Calculated properties

| compound | symmetry | system | functional | remark | V/N [Å³ per atom] | measured |
|---|---|---|---|---|---|---|
| Hf2ClF7 | No. 6 | - | rev-vdW-DF2 | - | 16 | - |
| TiLi3CsS4 | No. 160 | - | r2SCANh | - | 27 | - |
| CrKH3 | No. 221 | - | DFT (r2SCAN) | - | 12 | - |
| GaAuDy | No. 62 | - | DFT-PBE | - | 21 | - |
| ZnHgF4 | No. 13 | - | DFT (r2SCAN) | - | 13 | - |
| rutile MgF2 | P42/mnm | - | DFT-PBE | - | 11 | volume 10.87 Å³/atom (diffraction) |
| KNa3Cl4 | Pm-3m | - | r2SCAN+rVV10 | - | 24 | - |
| AlPtLu | No. 62 | - | DFT-PBE | - | 19 | - |
| antifluorite potassium selenide | - | - | PW91 | - | 38 | volume 37.69 Å³/atom (diffraction) |
| Li2TlSb | No. 225 | - | DFT (r2SCAN) | - | 22 | - |
| RhNi4Te4 | No. 225 | - | DFT-PBEsol | - | 20 | - |
| B2NAs | No. 187 | - | rev-vdW-DF2 | - | 14 | - |
| LaHfP2 | R-3m | - | DFT (r2SCAN) | - | 22 | - |
| GaY | No. 63 | - | DFT-PBE | - | 24 | volume 23.79 Å³/atom (diffraction) |
| wurtzite zinc sulphide | - | +3% equibiaxial strain in (0001) | revPBE+D3(BJ) | - | 21 | unstrained ZnS (P63mc): volume 19.81 Å³/atom (diffraction) |
| AlNi | R-3m | - | EAM (force field) | doubtful: it relaxed to a cell whose proportions differ from the given one's by over 8% | 14 | AlNi (Pm-3m): volume 11.96 Å³/atom (diffraction) |
| zinc-blende InP | F-43m | - | hybrid DFT (HSE06) | - | 26 | volume 25.27 Å³/atom (diffraction) |
| ZnMgO2 | No. 160 | +0.75% equibiaxial strain in (0001) | rigid-ion Morse (force field) | - | 12 | - |
| NbTaP4 | No. 8 | -0.75% axial strain in the [100] direction | DFT-PBE | - | 16 | - |
| Cr2Mn2NiSe6 | No. 146 | - | DFT (r2SCAN) | - | 19 | - |
| AlB2-type zirconium diboride | - | - | SevenNet-0 (machine-learned potential) | - | 10 | volume 10.18 Å³/atom (diffraction) |
| Hg5O2 | No. 2 | - | rev-vdW-DF2 | - | 20 | - |
| cubic perovskite Rh3YB | - | - | MS2 | - | 14 | volume 14.44 Å³/atom (diffraction) |
| YAgSe2 | P-421m | - | DFT (r2SCAN) | - | 25 | - |